Computed values

Ba2Cu2Te5Th (space group C2/m, no. 12)
functional: r2SCAN
shear modulus of elasticity: 20 GPa
Young modulus: 52 GPa

c-Zr3N4 (space group I-43d), on the r2SCAN structure
functional: PBE0
calculated Eg (direct): 2.26 eV
observed: band gap = 1.6 eV (cubic (c-Zr3N4))

Ba2GaPuS5 (space group Cmc21)
functional: r2SCAN+rVV10
mean net atomic charge of Ba from Bader analysis: 1.49 e
mean net atomic charge of Ga from Bader analysis: 1.25 e
mean net atomic charge of Pu from Bader analysis: 1.80 e
mean net atomic charge of S from Bader analysis: -1.21 e

Br6Fr2KSb (space group Fm-3m, no. 225), antimony-121 Mössbauer spectra
functional: r2SCAN+rVV10
Sb isomer shift relative to InSb: -10.06 mm/s
quadrupole coupling eQV_zz at the Sb site: 0.00 mm/s

MnO5SiZn (space group P-1, no. 2), neutral antisite Mn on the Zn sublattice (Mn_Zn), 32 atoms per supercell
functional: PBEsol+DMFT
remark: not the ground state
largest persistent d-electron local moment in the paramagnet: 4.803 μB
largest instantaneous d-shell magnetic moment: 4.822 μB

Ba2CsO8TlV2 (space group P2_1, no. 4)
functional: HSE06
calculated energy band gap: 4.9 eV

C4MoNb6Ta (space group P3m1, no. 156)
functional: SOGGA
density of electronic states g(E) within roughly 0.4 eV on either side of the Fermi level: 0.457 states/eV per atom

Ag2SSe3Y2 (space group Cm, no. 8)
functional: r2SCAN
maximum phonon frequency: 300 1/cm
highest long-wavelength LO phonon frequency ωLO: 300 1/cm
DOS-weighted average phonon frequency ωav: 130 1/cm
first-moment Debye temperature: 250 K
widest gap in the phonon density of states: 0 1/cm
vibrational energy at 0 K: 24.2 meV/atom

Bi3InSe6 (space group R3m), holes
functional: r2SCAN+SOC
remark: The undoped crystal's own electrons and holes change the coefficient by 10 μV/K or more up to 10¹⁸ per cm³ at 300 K, up to 10¹⁹ at 600 K and up to 10²⁰ at 900 K, and the second set's often at heavier doping and lower temperature too. Those values, of which some even have their sign reversed, hang on the gap, and on giving electrons and holes the same relaxation time. r2SCAN usually makes a gap too narrow. HSE06 gives these bands a gap of 0.29 eV
max. power factor/τ (Seebeck magnitude ≥ 100 μV/K, T = 300 K): 2.0 ×10¹⁰ W/(m K² s)

delta-GaSe (space group P6_3mc, no. 186), O on the Se site (O_Se), 2b site (1/3, 2/3, 0.61), under the growth conditions most favorable for the defect
functional: r2SCAN+rVV10 with HSE06 band edges
defect formation energy at mid-gap: 0.98 eV

CuHf2Ir (space group P4/mmm, no. 123)
functional: r2SCAN
ε2 at 3 eV excluding the intraband (Drude) term: 10
ε2 at 5 eV excluding the intraband (Drude) term: 14

Au2Pd2Sc (space group C2/m, no. 12)
functional: r2SCAN
unscreened Drude plasma energy: 3.87 eV
lowest bare plasma energy over all polarisations: 3.13 eV
lowest plasmon energy: 10.06 eV
total solar absorptance of an opaque surface: 45 %
luminous transmittance T_lum for a 10 nm thin film: 22 %
hyperbolic spectral bandwidth Δ(ħω): 0.00 eV

CaCs2F6Hg (space group R3, no. 146)
functional: r2SCAN
volume: 21 Å3/atom

CoH6NaZn (space group P312, no. 149)
functional: SevenNet-0+D3(BJ) (machine-learned potential)
volume: 9 Å3/atom

Sr2Bi2O2Se3 (space group C2/m), neutral Se vacancy, site 4i at 0.37 0 0.29, Se-rich
functional: r2SCAN
formation energy before relaxation: 2.82 eV
net moment change: 0.0 μB

columbite Nb2NiO6
functional: r2SCAN+D3
local spin moment on Ni: 1.64 μB

Fm-3m LiF(100) on F-43m TmNiSb(100)
functional: r2SCAN+rVV10
W_sep: 0.464 J/m²
shortest distance across the interface: 2.05 Å
interfacial dipole: -1.35 eV

As3SSc4 (space group Cmmm, no. 65)
functional: r2SCAN
lowest zone-center optical phonon frequency (negative if imaginary): 116.9 1/cm

MoNi (space group Pmma, no. 51)
functional: r2SCAN
density of electronic states g(E) within roughly 0.2 eV on either side of the Fermi level: 0.845 states/eV per atom
average vF: 3.382 10⁵ m/s

amorphous Sb59Te23Se18
functional: r2SCAN+rVV10
remark: a learned potential made the glass
harmonic specific heat at 100 K: 0.178 J/(g K)
harmonic specific heat at 150 K: 0.197 J/(g K)
harmonic specific heat at 200 K: 0.205 J/(g K)
harmonic specific heat at 250 K: 0.209 J/(g K)
harmonic specific heat at room temperature: 0.211 J/(g K)
harmonic specific heat at 400 K: 0.213 J/(g K)

Al3InLa2Pd4 (space group P-4m2, no. 115)
functional: r2SCAN
unscreened Drude plasma energy: 4.29 eV
lowest bare plasma energy over all polarisations: 2.77 eV
lowest plasmon energy: 11.99 eV
LSPR quality factor −ε′/ε″ (λ = 633 nm): 0.86
total solar absorptance of an opaque surface: 34 %
luminous transmittance T_lum for a 10 nm thin film: 39 %

Tl2Ag5F12 (space group P-1)
functional: r2SCAN
density-of-states mass of conduction electrons: 0.60 m₀
CB effective density of states at room temperature: 1.2e+19 cm⁻³
spacing of the two lowest conduction bands in the spin channel of the CBM: 0.24 eV
mh*: 31 m₀
DOS effective mass m*_DOS (holes): 22 m₀
NV (300 K): 2.6e+21 cm⁻³

CsUBS4 (space group P21/m)
functional: r2SCAN
NN B–S separation: 1.93 Å
NN U–S separation: 2.66 Å
NN Cs–S separation: 3.46 Å

hexagonal AlTi4N3(0001)/rhombohedral CaSnF6(01-12)
functional: r2SCAN+rVV10
shortest distance across the interface: 2.11 Å
interfacial dipole: 0.930 eV

Ca2MnO6W (space group R3, no. 146)
functional: r2SCAN+U
Mn spin moment magnitude (with SOC): 4.13 μB

NaAg7Cr8Hf8S32 (space group Fmm2)
functional: r2SCAN
maximum local magnetic moment: 2.79 μB
Js: 0.00 T
min(E_non-FM) − EFM: -8 meV per magnetic atom

NaAlSi (space group P-6m2)
functional: AM05
volume: 24 Å3/atom
observed: NaAlSi (P4/nmm): volume = 21.03 Å³/atom (diffraction)

ClHgLiS (space group R3m, no. 160)
functional: r2SCAN+rVV10
calculated Eg (direct): 0.81 eV
calculated band gap with SOC: 0.77 eV

film of cubic TiW(110) [bcc (110)] on cubic CdF2(110), fit 3
functional: r2SCAN+rVV10 with HSE06 band edges
remark: this method failed a lab check: a barrier's change between two metals on one substrate
n-type Schottky barrier: 0.0175 eV
p-type Schottky barrier: 5.21 eV

HfW4Zr (space group F-43m, no. 216)
functional: r2SCAN
shear modulus of elasticity: 97 GPa
Young modulus: 255 GPa

Ag2SrTe2 (space group P-3m1, no. 164)
functional: r2SCAN and r2SCAN+rVV10
optical permittivity ε_opt: 7.79
ionic part of the relative permittivity: 4.73
optical refractive index: 2.79
birefringence: 0.008
below-bandgap Fresnel reflectance: 0.223
electronic polarizability αe: 23.9 Å³ per formula unit

NaLi4NBr2 (space group R-3m)
functional: PBE0-1/3
bulk modulus B0: 35 GPa